DFT results

Ag in Fm-3m; r²SCAN; average band velocity magnitude at E_F: 14.69 10⁵ m/s; Voigt–Reuss–Hill shear modulus: 30.05 GPa; Young's modulus E in the Hill approximation: 82.21 GPa; elastic stiffness coefficient c11: 125.1 GPa; elastic stiffness coefficient c12: 93.27 GPa; elastic stiffness coefficient c44: 45.91 GPa; vs measured: shear modulus 29 GPa (polycrystal, cast block, average over directions, torsion), Young's modulus 82.7 GPa (isotropic), C11 124 GPa (fcc, 298 K), C12 97.3 GPa (0 K, adiabatic), C44 46 GPa (cubic, single crystal, 298 K)
CsIn in Fd-3m; LDA (VWN); average band velocity magnitude at E_F: 3.419 10⁵ m/s
rhombohedral silver antimony ditelluride; rSCAN; average band velocity magnitude at E_F: 6.131 10⁵ m/s
ZrTaCu2 in P-6m2, No. 187; vdW-DF-cx (remark: doubtful); average band velocity magnitude at E_F: 3.333 10⁵ m/s
MoVN2 in P4/mmm, No. 123, at 20 GPa; r²SCAN; average band velocity magnitude at E_F: 4.845 10⁵ m/s
CoAl3 in Pm-3m, No. 221, -2.4% uniaxial strain along [111]; SCAN (remark: doubtful); average band velocity magnitude at E_F: 5.938 10⁵ m/s
AlCu3 in Pmmm, on the lattice of NiCu3; PBEsol (remark: doubtful); average band velocity magnitude at E_F: 9.722 10⁵ m/s
TaTiMo in P3m1; r²SCAN (remark: doubtful); average band velocity magnitude at E_F: 3.438 10⁵ m/s
CrB-type CaSi in Cmcm, at 8 GPa; WC (remark: doubtful); average band velocity magnitude at E_F: 3.449 10⁵ m/s
LiGa2Ge in Fm-3m, No. 225; PBE (remark: doubtful); average band velocity magnitude at E_F: 6.882 10⁵ m/s
L11 PtCu, +3% biaxial strain in the (0001) plane; PBEsol; average band velocity magnitude at E_F: 6.262 10⁵ m/s; intraband plasma frequency ω_p (isotropic average): 6.536 eV; ab-plane unscreened plasma frequency: 7.334 eV; unscreened plasma frequency along c: 4.538 eV; ρ_0λ averaged over transport directions: 8.678 10⁻¹⁶ Ω m²; ρλ perpendicular to the c-axis: 6.890 10⁻¹⁶ Ω m²
L12 AuCu3 in Pm-3m; PBEsol (remark: doubtful); average band velocity magnitude at E_F: 8.247 10⁵ m/s
AgCuAl2 in P3m1; r2SCAN+SOC; average band velocity magnitude at E_F: 8.707 10⁵ m/s
titanium trialuminide (TiAl3) in P4/mmm, No. 123, on the lattice of CoAl3; LDA (remark: doubtful); average band velocity magnitude at E_F: 3.767 10⁵ m/s
NiGa2 in P-3m1, No. 164, on the lattice of NiAl2; PBEsol (remark: doubtful); average band velocity magnitude at E_F: 6.293 10⁵ m/s
PbSn2 in Fm-3m, No. 225; SCAN (remark: doubtful); average band velocity magnitude at E_F: 7.935 10⁵ m/s
CaTl in Pm-3m, on the lattice of CaHg; WC (remark: doubtful); average band velocity magnitude at E_F: 9.514 10⁵ m/s
AlCu in P3m1, No. 156; r²SCAN (remark: doubtful); average band velocity magnitude at E_F: 7.562 10⁵ m/s
L12 TiPd3; r²SCAN; average band velocity magnitude at E_F: 2.691 10⁵ m/s; intraband plasma frequency ω_p (isotropic average): 2.689 eV; ρ_0λ averaged over transport directions: 30.78 10⁻¹⁶ Ω m²
cubic rhenium(VI) oxide; PBEsol; average band velocity magnitude at E_F: 8.795 10⁵ m/s; intraband plasma frequency ω_p (isotropic average): 5.799 eV; ρ_0λ averaged over transport directions: 13.07 10⁻¹⁶ Ω m²; vs measured: plasma energy 5.5 eV
TaMo3 in P4/mmm, on the lattice of WMo3; PBEsol; average band velocity magnitude at E_F: 6.957 10⁵ m/s
AgSn3 in P-3m1, No. 164, on the lattice of AgIn3; PBE+D3(BJ) (remark: doubtful); average band velocity magnitude at E_F: 9.171 10⁵ m/s
B2 IrAl; RPBE; average band velocity magnitude at E_F: 3.811 10⁵ m/s; Voigt–Reuss–Hill shear modulus: 91.89 GPa; Young's modulus E in the Hill approximation: 242.9 GPa; elastic stiffness coefficient c11: 299.7 GPa; elastic stiffness coefficient c12: 190.9 GPa; elastic stiffness coefficient c44: 130.6 GPa
hexagonal close-packed rhenium; PBE; average band velocity magnitude at E_F: 5.396 10⁵ m/s